barium molybdenum oxide Ba<sub>5</sub>Mo<sub>2</sub>O<sub>10</sub> (Cc) by r²SCAN+U -> electron effective mass along a 4.1 m₀, conduction-band effective mass along b 16 m₀
C2/c Y2GeO5(110) on P-1 HfZrO4(110) [baddeleyite (110)] by r²SCAN+rVV10 -> interface separation energy 1.91 J m⁻², shortest interfacial contact distance 1.77 Å, interface dipole 0.847 eV
CaNi2Si3 (C2/m) by r²SCAN -> CIELAB lightness 76, a* -1, CIELAB b* 4, C* (CIELAB color) 4
potassium magnesium phosphide K<sub>4</sub>MgP<sub>14</sub> (C2/c) by r²SCAN -> ΔH<sub>f</sub> -0.43 eV/atom
Ba-Pd-Sn compound Ba<sub>3</sub>Pd<sub>9</sub>Sn<sub>2</sub> (Immm) by r²SCAN -> reflectivity at 450 nm 48 %, reflectivity at 550 nm 49 %, reflectivity at 633 nm 52 %, reflectivity at 650 nm 52 %
Ir<sub>4</sub>BiSb<sub>3</sub>P<sub>4</sub> (P1) by r²SCAN -> average electron effective mass 0.39 m₀
palmierite-type Ba<sub>3</sub>V<sub>2</sub>O<sub>8</sub> by r²SCAN -> a-axis CTE at room temperature 22.0 ppm/K, b-axis CTE at room temperature 22.0 ppm/K, α<sub>c</sub>(300 K) 2.1 ppm/K
Cu<sub>2</sub>GaAlSe<sub>2</sub>S<sub>2</sub> (C2) by r²SCAN -> m*<sub>DOS</sub> (electrons) 0.18 m₀, conduction band effective density of states N<sub>c</sub> at room temperature 2e+18 cm^-3, energy separation between the two lowest conduction bands 0.89 eV, effective mass of holes 1.0 m₀, hole density-of-states effective mass 1.2 m₀, hole effective density of states (Nv) at room temperature 3.2e+19 cm^-3
Cr-Fe-Co-Pb compound CrFeCoPb (F-43m) by r²SCAN -> ΔH<sub>f</sub> 0.61 eV/atom
chromium nitride CrN (I4/m) by r²SCAN -> modulus of rigidity (G) 33.4 GPa, Young's modulus of elasticity 88.9 GPa, Poisson ratio 0.33, D<sub>calc</sub> 4.60 g/cm^3, incompressibility K 86.2 GPa, universal anisotropy index A^U 3.1; vs experiment: CrN (Fm-3m): Young's modulus = 400 GPa (298 K), Poisson's ratio = 0.22 (film); CrN (Pnma): bulk modulus = 243 GPa (zero-pressure modulus from compression); CrN (fcc, Fm-3m): density = 6.12 g/cm³
Ag3VS4 (Pmn21), electrons by r²SCAN + SOC (remark: The undoped crystal's own electrons and holes change the coefficient by 10 μV/K or more up to 10¹⁸ per cm³ at 600 K and up to 10¹⁹ at 900 K, and the second set's often at heavier doping and lower temperature too. Those values, of which some even have their sign reversed, hang on the gap, and on giving electrons and holes the same relaxation time. r2SCAN usually makes a gap too narrow. HSE06 gives these bands a gap of 1.38 eV) -> maximum power factor divided by relaxation time at room temperature 17 ×10¹⁰ W/(m K² s), maximum power factor divided by relaxation time at 600 K 23 ×10¹⁰ W/(m K² s), maximum power factor divided by relaxation time at 900 K 24 ×10¹⁰ W/(m K² s)
YAgIn5 (P4/mmm) by r²SCAN -> In 5p PDOS per atom integrated over occupied states 2.0, mean energy of the filled indium 5p states measured from the Fermi level -3.34 eV